Calculations on MnCuF4 in Cc with DFT-r2SCAN yield a magnetic moment of 0.67 μB per atom.
Calculations on K7TaAs4 in Pmn21 with HSEsol yield a calculated minimum direct band gap of 1.79 eV, a calculated fundamental gap including spin–orbit effects of 1.78 eV, a theoretical density of 3.29 g/cm3 and an energy relative to competing phases of -32 meV per atom. Measurements on it find a band gap of 1.8 eV.
Calculations on Ru2CaGe2 in I4/mmm with DFT (LDA) yield a cell volume per atom of 17.4 Å^3/atom.
With DFT-r2SCAN, we obtain for Mo2NH in P6_3/mmc (ISPIN = 1) a G-modulus of 200 GPa and a Young modulus of 499 GPa.
Calculations on CuNaF3 in Pbam with DFT-r2SCAN yield a theoretical density of 3.97 g/cm3, an energy relative to competing phases of 29 meV per atom and a crystal binding energy relative to isolated atoms of 3.81 eV atom⁻¹.
Calculations on IrO2 in P4_2/mnm with DFT-PBEsol yield an average DOS within approximately ±0.2 eV of the Fermi level of 0.474 states/eV per atom, an intraband plasma frequency ω_p (isotropic average) of 3.939 eV, an intraband plasma frequency ω_p (E ∥ ab) of 4.252 eV, a Drude plasma energy ħω_p along the c axis of 3.225 eV, a ρ_0λ averaged over transport directions of 11.92 10⁻¹⁶ Ω m² and a basal-plane ρλ of 10.66 10⁻¹⁶ Ω m².
Calculations on KNH2 in P2_1/m with r2SCAN+rVV10 yield a magnetic moment of 0.00 μB per atom.
With PBEsol+D3, we obtain for a 2D sheet of SnO in Pmn2_1 (2L) a cleaving energy of 0.56 J m⁻².
With DFT-r2SCAN, we obtain for B2 IrAl in Pm-3m (at 2 GPa) a room-temperature resistivity of 3.2 μΩ cm.
Calculations on Ca3GeN in Pm-3m with PW91 yield a cell volume per atom of 22.4 Å^3/atom. Measurements on it find a volume of 21.53 Å³/atom (diffraction).
With DFT-r2SCAN, we obtain for NiAs-type SnIr a line resistivity at 8 nm linewidth and 300 K (square cross-section, r2SCAN) of 19.7 μΩ cm.
With phonons alone in r2SCAN, at 300 K, we obtain for ThSi in Fm-3m an electron mean free path λ (300 K) of 24.7 nm.